Computed values

Si [P43212] by r2SCAN meta-GGA -> volume per atom 18 Å3/atom [measured: Si (Fd-3m): volume = 20.02 Å³/atom (diffraction)]